Q: What does r2SCAN+rVV10 give for H2 S2 Sr1 (P-3m1)?
A: The E_above_hull is 41 meV per atom, the cohesive energy per atom is 3.62 eV/atom and the volumetric mass density is 2.36 g/cm^3.

Task: estimate the DFT-r2SCAN result for NaRa2ReO6 (Fm-3m).
Answer: E_above_hull 0.0 meV per atom, cohesive energy per atom 5.36 eV/atom, volumetric mass density 8.39 g/cm^3 and heat of formation with spin-orbit effects included -2.488 eV/atom

Task: estimate the r2SCAN+U result for Co1 O3 Sr1 (R-3m) (remark: One compound that might be among its lowest competing phases, Sr5Co4O12 (from the Materials Project, space group P-3c1, with 126 atoms in its primitive cell), went uncalculated, so the energy above the hull may be too low).
Answer: E_above_hull 86 meV per atom

Task: estimate the r2SCAN+rVV10 result for F16 Sn6 Ti1 (C2/c).
Answer: E_above_hull 0.0 meV per atom, cohesive energy per atom 4.47 eV/atom, volumetric mass density 4.81 g/cm^3 and heat of formation with spin-orbit effects included -2.722 eV/atom

Task: estimate the r2SCAN+U result for Tl2NpTe2O8 (P-1).
Answer: E_above_hull 14 meV per atom and volumetric mass density 7.04 g/cm^3

Task: estimate the r2SCAN+rVV10 result for C6H12O (Pc).
Answer: E_above_hull 66 meV per atom, cohesive energy per atom 4.33 eV/atom and volumetric mass density 1.18 g/cm^3

Task: estimate the r2SCAN+U result for Br6 Li1 Sr1 U1 (P-31c).
Answer: E_above_hull 35 meV per atom and volumetric mass density 4.45 g/cm^3

Q: What does r2SCAN+rVV10 give for C18H20Cd2N10O12 (P-1)?
A: The E_above_hull is 197 meV per atom, the cohesive energy per atom is 4.82 eV/atom and the volumetric mass density is 2.26 g/cm^3.

Task: estimate the r2SCAN+rVV10 result for Na2MoO2F4·H2O (P212121).
Answer: E_above_hull 2 meV per atom, cohesive energy per atom 4.42 eV/atom and volumetric mass density 3.16 g/cm^3

Q: What does r2SCAN+rVV10 give for NaCdSe (P-1)?
A: The E_above_hull is 62 meV per atom, the cohesive energy per atom is 2.55 eV/atom and the volumetric mass density is 4.86 g/cm^3.

Q: What does DFT-r2SCAN give for Sr3TiGe2O9 (P-3m1)?
A: The E_above_hull is 31 meV per atom, the cohesive energy per atom is 5.69 eV/atom and the volumetric mass density is 5.88 g/cm^3.

Q: What does r2SCAN+U give for Fe1 O4 Ru1 (I41md)?
A: The E_above_hull is 0.0 meV per atom and the volumetric mass density is 5.81 g/cm^3.

Q: What does DFT-r2SCAN give for AgCu(SeO4)2 (P-1)?
A: The E_above_hull is 12 meV per atom, the cohesive energy per atom is 3.46 eV/atom and the volumetric mass density is 4.75 g/cm^3.

Task: estimate the DFT-r2SCAN result for AgHg2AsO4 (Pbam).
Answer: E_above_hull 0.0 meV per atom, cohesive energy per atom 3.08 eV/atom, volumetric mass density 8.09 g/cm^3 and heat of formation with spin-orbit effects included -0.829 eV/atom

Measurements on As3 Ca3 Ga1 (orthorhombic, Pnma) find a density of 4.02 g/cm³ (calculated from X-ray cell).
Q: What does r2SCAN+rVV10 give for As3 Ca3 Ga1 (Cmce)?
A: The E_above_hull is 19 meV per atom, the cohesive energy per atom is 3.88 eV/atom and the volumetric mass density is 3.96 g/cm^3.

Q: What does r2SCAN+U give for Cl8 Li2 Pu1 Sr1 (P-1)?
A: The E_above_hull is 49 meV per atom and the volumetric mass density is 3.17 g/cm^3.

Task: estimate the r2SCAN+U result for Cl6 In1 Pu1 V1 (P-31c).
Answer: E_above_hull 39 meV per atom and volumetric mass density 3.72 g/cm^3

Task: estimate the r2SCAN+rVV10 result for Tl3I2Br (Immm).
Answer: E_above_hull 30 meV per atom, cohesive energy per atom 2.68 eV/atom, volumetric mass density 6.56 g/cm^3 and heat of formation with spin-orbit effects included -0.687 eV/atom

Q: What does r2SCAN+U give for FePtInO6 (P42nm)?
A: The E_above_hull is 189 meV per atom, the volumetric mass density is 7.44 g/cm^3 and the heat of formation with spin-orbit effects included is -1.149 eV/atom.

Task: estimate the r2SCAN+rVV10 result for Ge1 Se1 Te3 Zr1 (Cmc21).
Answer: E_above_hull 39 meV per atom, cohesive energy per atom 4.04 eV/atom, volumetric mass density 6.15 g/cm^3 and heat of formation with spin-orbit effects included -0.660 eV/atom

Task: estimate the DFT-r2SCAN result for B1 F4 In1 (Pnma).
Answer: E_above_hull 0.0 meV per atom, cohesive energy per atom 4.74 eV/atom and volumetric mass density 3.62 g/cm^3

Q: What does r2SCAN+rVV10 give for C19H14NOPS (P-1)?
A: The E_above_hull is 207 meV per atom, the cohesive energy per atom is 5.27 eV/atom and the volumetric mass density is 1.41 g/cm^3.

Task: estimate the DFT-r2SCAN result for Cu1 Gd2 Rb1 S3 Se1 (Cmcm).
Answer: E_above_hull 5 meV per atom, cohesive energy per atom 4.86 eV/atom and volumetric mass density 5.37 g/cm^3

Task: estimate the DFT-r2SCAN result for double perovskite Ca2InOsO6.
Answer: E_above_hull 0.0 meV per atom, cohesive energy per atom 5.42 eV/atom, volumetric mass density 6.53 g/cm^3 and heat of formation with spin-orbit effects included -2.248 eV/atom

As measured, Ge (diamond structure, Fd-3m) has a cohesive energy of 3.85 eV per atom (single crystal). As measured, Ge (diamond, Fd-3m) has a density of 5.32 g/cm³ (298 K).
Q: What does DFT-r2SCAN give for type-II clathrate Ge?
A: The E_above_hull is 45 meV per atom, the cohesive energy per atom is 3.83 eV/atom and the volumetric mass density is 4.63 g/cm^3.

Task: estimate the DFT-r2SCAN result for Ac1 O6 Sb1 Zr1 (P-31c).
Answer: E_above_hull 35 meV per atom, cohesive energy per atom 6.14 eV/atom, volumetric mass density 6.51 g/cm^3 and heat of formation with spin-orbit effects included -2.937 eV/atom

Task: estimate the r2SCAN+rVV10 result for Cu1 O7 Se2 V1 (P21/c).
Answer: E_above_hull 15 meV per atom, cohesive energy per atom 4.45 eV/atom and volumetric mass density 4.45 g/cm^3

Q: What does r2SCAN+rVV10 give for Ga1 Ge1 Se3 (P-31m)?
A: The E_above_hull is 69 meV per atom, the cohesive energy per atom is 3.46 eV/atom and the volumetric mass density is 5.30 g/cm^3.

Task: estimate the r2SCAN+U result for Fe1 Nb1 O4 (I-4m2).
Answer: E_above_hull 43 meV per atom and volumetric mass density 4.76 g/cm^3

Q: What does DFT-r2SCAN give for La2 Mo1 O6 (I-42m)?
A: The E_above_hull is 84 meV per atom, the cohesive energy per atom is 6.49 eV/atom and the volumetric mass density is 5.23 g/cm^3.

Task: estimate the DFT-r2SCAN result for Ba2 Ir1 O6 Pt1 (C2/m).
Answer: E_above_hull 53 meV per atom, cohesive energy per atom 5.12 eV/atom and volumetric mass density 8.49 g/cm^3

Task: estimate the r2SCAN+rVV10 result for Cl1 I1 O1 U1 (R3m).
Answer: E_above_hull 35 meV per atom, cohesive energy per atom 5.29 eV/atom, volumetric mass density 7.01 g/cm^3 and heat of formation with spin-orbit effects included -2.387 eV/atom